Calculated properties

- c-Zr3N4 [I-43d], Cr-for-Zr substitution (CrZr): r2SCAN with HSE06 band edges no. of unpaired e⁻ (charge +1) 1, no. of unpaired e⁻ (charge 0) 2, no. of unpaired e⁻ (charge -1) 3
- 1T-PtSe2 [P-3m1]: r2SCAN+rVV10 plasma frequency 0.95 eV, rms Fermi velocity ⟨v_F²⟩^(1/2) 3.24 ×10⁵ m/s, ρ0λ product 186 ×10⁻¹⁶ Ω m², lowest plasma frequency ωp 0.88 eV, maximum plasma frequency 1.06 eV, resistivity–mean free path product along the best axis 151 ×10⁻¹⁶ Ω m²; vs lab value: plasma energy 1.09 eV (in the basal plane, 10 K, Drude-Lorentz fit to infrared conductivity)
- Fd-3m ZnGa2O4(110)/Fddd Ag2SO4(011) interface: r2SCAN+rVV10 interfacial work of separation 1.33 J m⁻², shortest film–substrate distance 2.01 Å, interface dipole 0.82 eV
- Ba2NiWO6 [Fm-3m], (100)-oriented surface, top layer NiWO4, then O, from the bulk band edges: r2SCAN+U surface ionization potential 6.94 eV
- SrAuIn [Pnma], neutral Au vacancy, Au-rich: r²SCAN defect formation energy without geometry optimisation 1.82 eV
- R-3m KNdTe2(10-11) on F-43m InP(110): r2SCAN+rVV10 interfacial work of separation 0.37 J m⁻², shortest film–substrate distance 2.87 Å, interface dipole -1.01 eV
- Ca4In5Ga2 [P2/m]: r²SCAN real part ε1 of the complex permittivity for 633 nm light -12, imaginary permittivity ε″ at 633 nm 16
- TlAcO3 [P21/m]: r²SCAN E above hull 31 meV atom⁻¹, cohesive energy (E_coh) 5.02 eV atom⁻¹, theoretical density 8.15 g/cm³, heat of formation with spin-orbit effects included -2.176 eV atom⁻¹
- FeAs2O6 [C2/m]: r2SCAN+U average self-force constant of Fe 122 N/m, average self-force constant of As 600 N/m, average self-force constant of O 285 N/m
- NiRhPdGa [F-43m], -1% biaxial strain in the (001) plane: LDA density of states within about 0.2 eV of the Fermi energy 1.201 states/eV per atom, mean Fermi speed 1.642 10⁵ m/s, spin polarisation of the electronic states near the Fermi level -47.47 %, largest local magnetic moment (spin contribution) 0.443 μB, E_strained − E_unstrained 0.799 meV atom⁻¹, mean biaxial stress (tension positive) -0.860 GPa
- MnIn2I8 [C2/m]: r2SCAN+U+rVV10 E(VB) − E(VB−1) in the spin channel of the valence-band maximum 0.00 eV
- CH4 [I-43m], at p = 1 GPa: TASK (remark: doubtful) hole effective mass mh* harmonically averaged over directions 1.861 m0